We ran r²SCAN0 on Ruddlesden–Popper Ba$_3$Zr$_2$O$_7$ and found that its volume is 16 Å³ per atom. When Sr3Al5P (space group P21/m) is calculated with r²SCAN, the volume is 26 Å³ per atom. When SrSbO3 (space group C2/m) is calculated with r²SCAN, the volume is 14 Å³ per atom. We ran HSE06 on ordered K$_{0.5}$Li$_{1.5}$O (space group #224) and found that its volume is 13 Å³ per atom. When Er$_2$LuC$_2$ (space group #156) is calculated with r²SCAN, the volume is 19 Å³ per atom. When Sc$_2$TiCu (space group #123) (uniaxially strained by -1% along [001]) is calculated with vdW-DF3-opt2, the volume is 18 Å³ per atom. When MgCrV$_3$S$_8$ (space group #160) is calculated with r²SCAN, the volume is 19 Å³ per atom. We ran MACE-MPA-0 (machine-learned potential) on Sc4PdNi3 (space group R-3m) and found that its volume is 17 Å³ per atom. When K2CuU3S8 (space group R3m) is calculated with r²SCAN+rVV10, the volume is 30 Å³ per atom. When Mg5Se2Te3 (space group I-4m2) (+1.6% uniaxial strain along [001]) is calculated with optB88-vdW, the volume is 31 Å³ per atom. We ran PET-OMAD-S (machine-learned potential) on Al2Ga2P2AsSb (space group Pmm2) and found that its volume is 23 Å³ per atom. When Ba$_6$PSe$_4$ (space group #63) is calculated with r²SCAN+rVV10, the volume is 37 Å³ per atom. We ran r²SCAN on Y$_2$Sc$_4$Ga$_3$N$_3$ (space group #15) and found that its volume is 16 Å³ per atom. We ran r²SCAN on PtAg$_3$Zn$_4$ (space group #123) and found that its volume is 15 Å³ per atom. Experiment gives unstrained Ag (P63/mmc) a volume of 17.81 Å³/atom (diffraction). We ran GFN1-xTB (tight binding) on hcp Ag (space group #194) ((11-20)-plane biaxial strain: +1%) and found that its volume is 19 Å³ per atom. When NaAgIrCl$_6$ (space group #163) is calculated with r²SCAN, the volume is 23 Å³ per atom. Experimentally, CdS (F-43m) has a volume of 24.81 Å³/atom (diffraction). We ran r²SCAN+rVV10 on CdS (space group #12) and found that its volume is 26 Å³ per atom. Experiment gives unstrained Pb5SO8 (P21/c) a volume of 17.52 Å³/atom (diffraction). We ran PET-OMAD-S (machine-learned potential) on Pb$_5$SO$_8$ (space group #14) ((001)-plane biaxial strain: -1%) and found that its volume is 18 Å³ per atom. When CdZn5Se2Te4 (space group P3m1) is calculated with r²SCAN, the volume is 28 Å³ per atom. We ran HSE06 on CsRhS$_2$ (space group #160) and found that its volume is 22 Å³ per atom. When La$_2$Pd$_2$GeBi (space group #187) is calculated with r²SCAN, the volume is 25 Å³ per atom. When Ca$_2$Rh$_5$InSi$_2$ (space group #127) is calculated with r²SCAN, the volume is 17 Å³ per atom. When Sn8C4AsPSe2 (space group Imm2) is calculated with r²SCAN, the volume is 18 Å³ per atom. We ran r²SCAN on ordered Lu$_2$Sn$_{0.5}$Ge$_{0.5}$Te (space group #82) and found that its volume is 37 Å³ per atom. When CuInBi (space group #186) is calculated with HSE06, the volume is 24 Å³ per atom. When B4Al3Sb4As3 (space group Imm2) is calculated with PBEsol, the volume is 20 Å³ per atom. Measurements on Co2N (Pnnm) find a volume of 9.52 Å³/atom (diffraction). When Co$_2$N (space group #58) is calculated with LDA, the volume is 9 Å³ per atom. In experiments on Na2GeO3 (Cmc21), the volume is 13.78 Å³/atom (diffraction). When Na2GeO3 (space group P212121) is calculated with HSE06, the volume is 14 Å³ per atom. When ordered K$_{0.5}$Na$_{0.5}$InTe$_2$ (space group #124) is calculated with r²SCAN+rVV10, the volume is 32 Å³ per atom. We ran r²SCAN+D3(BJ) on HfTiTe4 (space group P2/m) (at 1.5 GPa) and found that its volume is 28 Å³ per atom. When Nb$_2$CP MAX phase is calculated with r²SCAN, the volume is 14 Å³ per atom. In experiments on unstrained Ti (P63/mmc), the volume is 17.64 Å³/atom (diffraction). When omega-phase Ti (uniaxially strained by +1% along [0001]) is calculated with MEAM (force field), the volume is 18 Å³ per atom.